First-principles data

We ran DFT-r2SCAN on monoclinic CoNiP$_{4}$ in #14 and found that its ρ is 5.02 g/cm3, its cohesive energy (E$_{coh}$) is 4.20 eV per atom and its DOS(E$_{F}$) is 0.33 per eV per atom.
When rhombohedral barium chromate(V) in #166 is calculated with DFT-r2SCAN, the ρ is 5.25 g/cm3, the energy relative to competing phases is -35 meV per atom, the cohesive energy (E$_{coh}$) is 5.48 eV per atom and the DOS(E$_{F}$) is 0.10 per eV per atom. Experimentally, it has a density of 5.25 g/cm³ (hexagonal, 298 K).
When rhombohedral thallium bismuth sulfide in #166 (at 6 gigapascals) is calculated with PET-OMAD-S (machine-learned potential) (remark: without LO-TO splitting), the highest optical phonon frequency at Γ is 260 1/cm.
When tetragonal ScCo$_{2}$Ge$_{2}$ in #139 is calculated with DFT-r2SCAN (remark: the magnetic order is undecided), the net magnetization is 0.00 μB/atom.
We ran PET-MAD-S 1.6 (machine-learned potential) on tetragonal rutile tin dioxide (under uniaxial strain of +1% in the [001] direction, other dimensions fixed) and found that its min. optical phonon freq. at Γ (imag. as negative) is 125.1 1/cm.
When rhombohedral Li$_{4}$MgP$_{2}$ in #160 is calculated with LAK, the ρ is 1.79 g/cm3 and the energy relative to competing phases is 32 meV per atom.
When aluminum nitride (under uniaxial strain of +1.6% in the [0001] direction, other dimensions fixed) is calculated with MEAM (force field), the min. optical phonon freq. at Γ (imag. as negative) is 185.7 1/cm.
When orthorhombic NaBaPo$_{3}$ in #63 is calculated with r2SCAN+rVV10, for the best-conducting or the mean polarisation (remark: above a zero of ε1 at 3.99 eV that is too damped to count), the energy of the lowest-lying plasmon mode for the most conducting or the mean polarization is 11.14 eV.
We ran DFT-HSE06 on orthorhombic TlVHBr$_{2}$ in #63 and found that its net magnetization is 0.00 μB/atom.
When cubic ordered GaSb$_{0.25}$As$_{0.75}$ in #215 is calculated with DFT-PBEsol, the calculated VBM–CBM gap is 0.00 eV. When GaSb0.25As0.75 (alloy, F-43m) is measured, the band gap is 1.08 eV (film, 300 K, photoemission).
We ran rSCAN on NaCl-type barium telluride (+1.5% [110] uniaxial strain) and found that its volume per atom is 44.6 Å³ per atom. As measured, unstrained BaTe (Fm-3m) has a volume of 42.62 Å³/atom (diffraction).
When triclinic Cs$_{5}$ScO$_{2}$I$_{4}$ in #2 is calculated with DFT-r2SCAN, the ρ is 3.80 g/cm3, the energy relative to competing phases is 43 meV per atom and the cohesive energy (E$_{coh}$) is 3.63 eV per atom.
We ran DFT-r2SCAN on cubic lithium tungstate in #227 and found that its ΔH$_{f}$ is -2.40 eV per atom. When Li2WO4 (trigonal, R-3) is measured, the formation enthalpy is -1604 kJ/mol.
We ran DFT-PBEsol on marcasite-type ruthenium diarsenide in #58 (-1.5% isotropic strain within the (100) plane) (remark: without LO-TO splitting) and found that its highest optical phonon frequency at Γ is 314 1/cm.
We ran DFT (LDA) on a (010)-oriented surface of monoclinic Ru$_{2}$PtNi in #8 (thickness t = 5.3 Å) (remark: doubtful: it includes the strain energy of another functional's geometry) and found that its E$_{surf}$ is 3.00 J/m2.
When monoclinic BeB$_{2}$C$_{2}$ in #6 is calculated with DFT-r2SCAN, the calculated VBM–CBM gap is 1.78 eV.
We ran DFT-HSE06 on orthorhombic WNiSi in #63 and found that its calculated VBM–CBM gap is 0.00 eV.
We ran DFT-r2SCAN on trigonal CsZn(CO3)F in P3 and found that its ρ is 3.96 g/cm3 and its cohesive energy (E$_{coh}$) is 4.71 eV per atom.
When orthorhombic ordered TiNb$_{0.5}$Ta$_{0.5}$N$_{2}$ in #65 is calculated with DFT-PBE, the calculated VBM–CBM gap is 0.00 eV.
When tetragonal PdPtCu in #107 is calculated with DFT-r2SCAN, the ρ is 14.50 g/cm3, the energy relative to competing phases is 17 meV per atom, the cohesive energy (E$_{coh}$) is 4.66 eV per atom and the DOS(E$_{F}$) is 1.15 per eV per atom.
When rhombohedral ordered Mg$_{0.5}$Zn$_{0.5}$O in #166 is calculated with PBE+rVV10L, the harmonic average of the effective mass of holes over crystal directions is 1.153 m0.
When monoclinic Hf$_{2}$TaNb$_{2}$CN$_{4}$ in #8 is calculated with SCAN, the N(E) within ~0.4 eV of E$_{F}$ is 0.332 states/eV per atom.
When the (10-11) surface of α-Ga2O3 in R-3c (8.4 Å film) is calculated with MACE-MPA-0+D3(BJ) (machine-learned potential), the E$_{surf}$ is 1.57 J/m2.
When tetragonal LiTi$_{3}$N$_{4}$ in #139 is calculated with DFT-r2SCAN, the ρ is 4.69 g/cm3, the energy relative to competing phases is 24 meV per atom, the cohesive energy (E$_{coh}$) is 6.06 eV per atom and the DOS(E$_{F}$) is 0.17 per eV per atom.